Calculations on Pb2FeSbO6 (No. 225) with DFT (r2SCAN) (remark: not the ground state) yield a mean electron mass of 0.54 m_e.
With r²SCAN+U, we obtain for K2Ni2CoO6 (No. 12) a mean electron mass of 6.40 m_e.
Calculations on Cs2AuBi (No. 63) (biaxially strained by -1.5% in the (100) plane) with DFT (r2SCAN) (remark: doubtful) yield a mean electron mass of 0.71 m_e.
With DFT (r2SCAN), we obtain for LiCa2IO6 (No. 14) a mean electron mass of 1.00 m_e.
With DFT (r2SCAN), we obtain for Bi2Ge2O7 (C2/m) a mean electron mass of 0.59 m_e.
Calculations on Lu3CuO6 (No. 2) with DFT (r2SCAN) yield a mean electron mass of 1.90 m_e.
With r²SCAN+rVV10, we obtain for CdBeTe2 (No. 31) a mean electron mass of 0.38 m_e.
Calculations on ordered Hf0.25Zr0.75O2 (No. 166) with DFT (PBEsol) yield a mean electron mass of 0.82 m_e.
Calculations on HfTi2SiO8 (No. 71) with DFT (PBEsol) yield a mean electron mass of 1.13 m_e.
Calculations on CuAu-ordered InCuS2 (No. 115) with DFT (r2SCAN) yield a mean electron mass of 0.08 m_e. Measurements on InCuS2 (I-42d) find an electron mass of 0.16 m_e.
With r²SCAN+rVV10, we obtain for Zn2(O2)F4 (No. 12) a mean electron mass of 18.00 m_e.
Calculations on CrVO4 (P21) with r²SCAN+U yield a mean electron mass of 3.60 m_e.
Calculations on Ca2SeI2 (No. 166) with r²SCAN+rVV10 yield a mean electron mass of 0.78 m_e.
With DFT (PBEsol), we obtain for ordered Mg0.4Hg0.4Zn0.2Te (No. 119) a mean electron mass of 0.06 m_e.
With DFT (r2SCAN), we obtain for Cs3OsH7 (Fmm2) a mean electron mass of 0.60 m_e.
With OFR2, we obtain for SnSc4Te7 (No. 164) a mean electron mass of 0.75 m_e.
With DFT (r2SCAN), we obtain for ZnSb2O6 (No. 12) (under an applied pressure of 10 GPa) a mean electron mass of 0.26 m_e.
With r²SCAN+rVV10, we obtain for KFeAs (No. 129) a mean electron mass of 0.97 m_e.
With SCAN, we obtain for LiZrNO (No. 187) a mean electron mass of 0.51 m_e.
With r²SCAN+rVV10, we obtain for RbLi2InBr6 (No. 148) a mean electron mass of 0.94 m_e.
Calculations on KGeClF2 (No. 11) with DFT (r2SCAN) yield a mean electron mass of 2.40 m_e.
With r²SCAN+rVV10, we obtain for Sr2SiSe4 (No. 40) a mean electron mass of 0.54 m_e.
Calculations on C6H16I2N2Pt (No. 15) with r²SCAN+rVV10 yield a mean electron mass of 1.40 m_e.
Calculations on PbAt2 (No. 186) with DFT-LDA yield a mean electron mass of 0.19 m_e.
Calculations on ordered KAl0.5Ga0.5S2 (No. 5) (using the Rb2AlGaS4 cell parameters) with DFT (r2SCAN) (remark: doubtful: this method may have relaxed the cell to another structure than the given one) yield a mean electron mass of 0.41 m_e.
Calculations on Na3Sr3AlP4 (No. 186) with r²SCAN+rVV10 yield a mean electron mass of 0.37 m_e.
With PBEsol+D3(BJ), we obtain for Rb3SbF6 (R3) (+1% biaxial strain in the (0001) plane) (remark: doubtful) a mean electron mass of 2.03 m_e.
Calculations on SrAl2O4 (P21/m) with DFT (r2SCAN) yield a mean electron mass of 1.19 m_e.
Calculations on Rb3TeSe (P-6) with r²SCAN+rVV10 yield a mean electron mass of 0.35 m_e.
With DFT (r2SCAN), we obtain for Ga2AlSbAs2 (No. 8) a mean electron mass of 0.07 m_e.
Calculations on C13H9NO5 (No. 2) with r²SCAN+rVV10 yield a mean electron mass of 8.60 m_e.
With hybrid DFT (HSE06), we obtain for ordered Hf0.5Ti0.5SiC2 (No. 156) a mean electron mass of 0.58 m_e.